trigonal dititanium carbide (Ti2C) in #166; r2SCAN; E$_{hull}$: 20 meV per atom; atomisation energy per atom: 6.39 eV per atom; density of states at the Fermi level: 0.67 per eV per atom; unenhanced Sommerfeld coefficient γ: 4.74 mJ/(mol K²); crystal density: 4.52 g/cc
Sc$_3$Ag$_2$Ir in #164; PET-OMAD-S (machine-learned potential); orientation-averaged linear thermal expansion coefficient α$_L$(300 K): 12.35 ×10⁻⁶ K⁻¹; Grüneisen parameter at room temperature: 1.903; constant-pressure heat capacity at room temperature: 145.62 J/(mol K); entropy (298.15 K): 228.42 J/(mol K)
Sc11Pt4In9 in Cmmm; r2SCAN; E$_{hull}$: 0.0 meV per atom; atomisation energy per atom: 4.56 eV per atom; density of states at the Fermi level: 0.40 per eV per atom; unenhanced Sommerfeld coefficient γ: 22.8 mJ/(mol K²); crystal density: 7.62 g/cc; formation energy with SOC: -0.866 eV per atom
amorphous AgSiS (atomic ratio Ag:Si:S = 16:26:58); r²SCAN+rVV10 (remark: a learned potential made the glass); phonon contribution to the entropy at room temperature: 3.60 k_B per atom; zero-point vibrational energy (ZPVE): 47.8 meV per atom
BaAlSiH in P3m1; r2SCAN; C$_v$(50 K): 20.4 J/(mol K); C$_v$(100 K): 42.0 J/(mol K); C$_v$(200 K): 62.8 J/(mol K); C$_v$(298 K): 73.2 J/(mol K); C$_v$(600 K): 88.4 J/(mol K); C$_v$(1000 K): 94.8 J/(mol K)
LiNb$_2$B$_6$ in #191; r2SCAN; E$_{hull}$: 0.0 meV per atom; atomisation energy per atom: 6.38 eV per atom; density of states at the Fermi level: 0.22 per eV per atom; unenhanced Sommerfeld coefficient γ: 4.59 mJ/(mol K²); crystal density: 5.32 g/cc
amorphous W76Mo24; r2SCAN (remark: a learned potential made the glass; some cells are partly ordered); phonon contribution to the entropy at room temperature: 4.44 k_B per atom; zero-point vibrational energy (ZPVE): 26.8 meV per atom
rambergite (manganese monosulfide) (MnS), at 6 GPa; PBEsol+DMFT (remark: not the ground state); γ: 6.194 mJ/(mol K²)
zircon-type LuPO4 in I41/amd; r2SCAN; entropy of lattice vibrations at 50 K: 5.4 J/(mol K); entropy of lattice vibrations at 100 K: 23.4 J/(mol K); entropy of lattice vibrations at 200 K: 63.6 J/(mol K); entropy of lattice vibrations at 298 K: 98.4 J/(mol K); entropy of lattice vibrations at 600 K: 179.4 J/(mol K); entropy of lattice vibrations at 1000 K: 249.0 J/(mol K); vs lab value: standard entropy 99.72 J/(mol K) (298.15 K, adiabatic calorimetry)
Ti2PtAl3 in Cmmm, (010) surface, 12.0 Å film; PBEsol+DMFT; γ: 19.146 mJ/(mol K²)
ZrCuGa in #44; r2SCAN; E$_{hull}$: 7 meV per atom; atomisation energy per atom: 4.65 eV per atom; density of states at the Fermi level: 0.54 per eV per atom; unenhanced Sommerfeld coefficient γ: 3.84 mJ/(mol K²); crystal density: 7.59 g/cc
Co4NiCu in P3m1; PBEsol+DMFT; γ: 105.48 mJ/(mol K²)
CaGaAl in Pnma; r2SCAN; E$_{hull}$: 0.0 meV per atom; atomisation energy per atom: 3.32 eV per atom; density of states at the Fermi level: 0.24 per eV per atom; unenhanced Sommerfeld coefficient γ: 1.71 mJ/(mol K²); crystal density: 3.53 g/cc
Co$_4$Ni$_7$Pt in #2; r2SCAN; E$_{hull}$: 23 meV per atom; atomisation energy per atom: 4.79 eV per atom; density of states at the Fermi level: 0.84 per eV per atom; unenhanced Sommerfeld coefficient γ: 23.6 mJ/(mol K²); crystal density: 10.52 g/cc; formation energy with SOC: -0.024 eV per atom
CoTa$_2$Se$_6$ in #12; PBEsol+DMFT; γ: 64.386 mJ/(mol K²)
V$_2$PdN in #59; r2SCAN; E$_{hull}$: 48 meV per atom; atomisation energy per atom: 5.38 eV per atom; density of states at the Fermi level: 0.79 per eV per atom; unenhanced Sommerfeld coefficient γ: 7.40 mJ/(mol K²); crystal density: 7.99 g/cc
HfNbNiSi$_2$ in #12; r2SCAN; E$_{hull}$: 31 meV per atom; atomisation energy per atom: 6.17 eV per atom; density of states at the Fermi level: 0.44 per eV per atom; unenhanced Sommerfeld coefficient γ: 5.15 mJ/(mol K²); crystal density: 8.67 g/cc; formation energy with SOC: -0.817 eV per atom
TaFe2Ni in P4/mmm, at 2.5 GPa; PBEsol+DMFT; γ: 33.348 mJ/(mol K²)
CaCuIrO5 in P1; r2SCAN; E$_{hull}$: 66 meV per atom; atomisation energy per atom: 4.80 eV per atom; density of states at the Fermi level: 0.31 per eV per atom; unenhanced Sommerfeld coefficient γ: 5.84 mJ/(mol K²); crystal density: 6.52 g/cc; formation energy with SOC: -1.403 eV per atom
SrLa$_2$InO in #123; r²SCAN+rVV10; E$_{hull}$: 20 meV per atom; atomisation energy per atom: 4.74 eV per atom; density of states at the Fermi level: 0.42 per eV per atom; unenhanced Sommerfeld coefficient γ: 5.00 mJ/(mol K²); crystal density: 6.25 g/cc
RuIr in #187; r2SCAN; E$_{hull}$: 21 meV per atom; atomisation energy per atom: 6.74 eV per atom; density of states at the Fermi level: 0.88 per eV per atom; unenhanced Sommerfeld coefficient γ: 4.14 mJ/(mol K²); crystal density: 17.58 g/cc; formation energy with SOC: -0.037 eV per atom
Ag$_3$In with 3/15 of the Ag sublattice occupied by Fe; r2SCAN (remark: it fails the test of stability); relative volume of formation: -5.70 %; formation energy: 0.0676 eV/atom; energy above competing phases: 0.11 eV/atom
CuWS$_4$ in #13, at 6 GPa; PBEsol+DMFT; γ: 7.614 mJ/(mol K²)
PrPdSb in #194; r2SCAN (remark: 4f levels left out); E$_{hull}$: 16 meV per atom; density of states at the Fermi level: 0.33 per eV per atom; unenhanced Sommerfeld coefficient γ: 2.37 mJ/(mol K²); crystal density: 8.22 g/cc; formation energy with SOC: -1.187 eV per atom
PdIn4Ga in I41/amd; r2SCAN; E$_{hull}$: 0.0 meV per atom; atomisation energy per atom: 3.02 eV per atom; density of states at the Fermi level: 0.35 per eV per atom; unenhanced Sommerfeld coefficient γ: 4.92 mJ/(mol K²); crystal density: 7.61 g/cc
NdCoAsO in #129; r2SCAN; E$_{hull}$: 0.0 meV per atom; density of states at the Fermi level: 0.23 per eV per atom; unenhanced Sommerfeld coefficient γ: 2.16 mJ/(mol K²); crystal density: 7.38 g/cc; M$_{tot}$ (excl. 4f): 0.58 μB per formula unit
W$_4$MoAl in #123; PBEsol+DMFT; γ: 18.420 mJ/(mol K²)
TiNbMo in #156; r2SCAN; E$_{hull}$: 18 meV per atom; atomisation energy per atom: 5.66 eV per atom; density of states at the Fermi level: 1.11 per eV per atom; unenhanced Sommerfeld coefficient γ: 7.83 mJ/(mol K²); crystal density: 7.85 g/cc
Hf2Ru5InB2 in P4/mbm; r2SCAN; E$_{hull}$: 0.0 meV per atom; atomisation energy per atom: 6.50 eV per atom; density of states at the Fermi level: 0.63 per eV per atom; unenhanced Sommerfeld coefficient γ: 14.9 mJ/(mol K²); crystal density: 12 g/cc; formation energy with SOC: -0.599 eV per atom
HfZr$_2$Ni$_2$Pd$_2$As$_4$ in #6; r2SCAN; E$_{hull}$: 17 meV per atom; atomisation energy per atom: 5.12 eV per atom; density of states at the Fermi level: 0.13 per eV per atom; unenhanced Sommerfeld coefficient γ: 3.4 mJ/(mol K²); crystal density: 8.76 g/cc; formation energy with SOC: -0.873 eV per atom
Y$_3$CoB$_7$ in #63; r2SCAN; E$_{hull}$: 44 meV per atom; atomisation energy per atom: 6.08 eV per atom; density of states at the Fermi level: 0.22 per eV per atom; unenhanced Sommerfeld coefficient γ: 5.7 mJ/(mol K²); crystal density: 5.32 g/cc
EuY$_2$S$_4$ in #62; r2SCAN; E$_{hull}$: 0.0 meV per atom; atomisation energy per atom: 5.63 eV per atom; density of states at the Fermi level: 0.25 per eV per atom; unenhanced Sommerfeld coefficient γ: 4.06 mJ/(mol K²); crystal density: 4.48 g/cc; vs lab value: EuY2S4 (Th3P4 type, I-43d): density 5 g/cm³ (pycnometer)